[HSE06] InAl5As3P3 in P3m1, -1% biaxial strain in the (0001) plane: average volume per atom = 22.2 Å^3/atom
[HSE06] BaSmCuO2(BO3) in P4bm (remark: 4f levels left out): computed bandgap = 2.88 eV
[evGW0@r²SCAN] wurtzite zinc telluride in P6_3mc, +2.25% shear strain between [0001] and [1-100]: computed bandgap = 2.58 eV [experiment: ZnTe (P63mc): band gap 2.3 eV (nanostructure, micro-photoluminescence of single nanowires at room temperature)]
[r²SCAN+U shifted to the HSE06 gap] Li2UNbO6 in P2_1/c: long-wavelength index of refraction = 2.15, ε_inf = 4.63, index of refraction n for 589 nm light = 2.22, double refraction at long wavelengths = 0.032, birefringence Δn at 589 nm = 0.037, Abbe number (νd) = 24
[r²SCAN+rVV10] Fd-3m LuIr2(111) on P63/mmc Sc2O2S(0001): minimum interfacial distance = 2.13 angstrom, interface dipole (ID) = 0.92 eV
[r2SCAN] LaCuAgIn in F-43m: R at λ = 450 nm = 37 %, R at λ = 550 nm = 58 %, R at λ = 633 nm = 68 %, R at λ = 650 nm = 69 %
[r2SCAN] Ni2ZnGa in P4/mmm: main component Vzz of the EFG tensor at Ni = -1.57 ×10²¹ V/m², asymmetry parameter of the electric field gradient at Ni = 0.52, abs(CQ) for Ni = 6.13 MHz, highest nuclear quadrupole resonance frequency of nickel = 3.20 MHz, main component Vzz of the EFG tensor at Zn = -1.18 ×10²¹ V/m², asymmetry parameter of the electric field gradient at Zn = 0.00
[r2SCAN] La21Mn8Sn7C12 in Fm-3m: largest sphere-integrated spin magnetisation = 2.17 μB, energy difference E_non-AM − EAM between the most stable non-altermagnetic and altermagnetic orders = -34 meV per magnetic atom
[r2SCAN] Pt4Zn4Ga3 in Immm: Pt 5d orbital occupancy per atom = 9.1, occupied Pt 5d band center relative to the Fermi level = -4.14 eV, Zn 3d orbital occupancy per atom = 10, occupied Zn 3d band center relative to the Fermi level = -7.67 eV, Ga 4s orbital occupancy per atom = 1.1, occupied Ga 4s band center relative to the Fermi level = -7.71 eV
[r²SCAN+rVV10] CaMg2SnCl8 in P2/m: convex hull distance ΔE_hull = 55 meV per atom, crystal binding energy relative to isolated atoms = 3.72 eV atom⁻¹, density ρ = 2.73 g cm⁻³, energy of formation including the spin-orbit interaction = -2.063 eV atom⁻¹
[r2SCAN] Ba2CuAu6In in C2/m: average volume of barium atoms by Bader partitioning = 28.3 Å³, average volume of copper atoms by Bader partitioning = 13.7 Å³, average volume of gold atoms by Bader partitioning = 27.6 Å³, average volume of indium atoms by Bader partitioning = 20.1 Å³
[r2SCAN] (100) RbAgHgTe2 surface in C2/m, 20.6 Å film: E_vac − E_VBM = 4.06 eV